According to optB88-vdW, 2H-GaP ((10-10)-plane biaxial strain: +0.75%) has a V/N of 21.0 A^3/atom. In the lab, unstrained GaP (F-43m) shows a volume of 20.24 Å³/atom (diffraction).

At the BLYP level, X2-Y2SiO5 (C2/c) shows a V/N of 14.2 A^3/atom. When it is measured, the volume is 13.83 Å³/atom (diffraction).

According to DFT (PBEsol), trigonal Al5GaP6 (P31m) has a V/N of 20.4 A^3/atom.

According to r2SCAN meta-GGA, cubic Ni3Zr3Sb4 (I-43d) has a V/N of 18.8 A^3/atom. Experiment gives Ni3Zr3Sb4 (I-43d) a volume of 18.60 Å³/atom (295 K, diffraction).

According to r2SCAN+U, monoclinic FeBiO3 (C2/c) has a V/N of 12.4 A^3/atom. When FeBiO3 (R3c) is measured, the volume is 12.36 Å³/atom (296 K, diffraction).

At the r2SCAN meta-GGA level, orthorhombic TaCa2N3 (Cmc21) shows a V/N of 16.2 A^3/atom.

According to r2SCAN meta-GGA, hexagonal Ta2SrN3 (P63/mcm) has a V/N of 12.1 A^3/atom.

According to HSE06 hybrid DFT, TaRu5Si4 (P4/mmm) (-1.5% biaxial strain in the (110) plane) has a V/N of 12.7 A^3/atom.